r2SCAN run on MgTiN2 (Pmmn) finished: hole conductivity effective mass (directional harmonic mean) = 0.562 m0
HSE06 run on Ba5Nb4O15 (P-3m1), Ni substituting for Nb (3-fold site), 1 in 4 finished: calculated largest energy gap near the Fermi level = 1.089 eV, calculated HOMO-LUMO gap = 1.089 eV, total spin moment ms of the cell = 1 Bohr magnetons, largest on-site spin moment = 0.442 Bohr magnetons; vs experiment: undoped Ba5Nb4O15 (P-3m1): band gap 3.91 eV (powder, diffuse reflectance onset)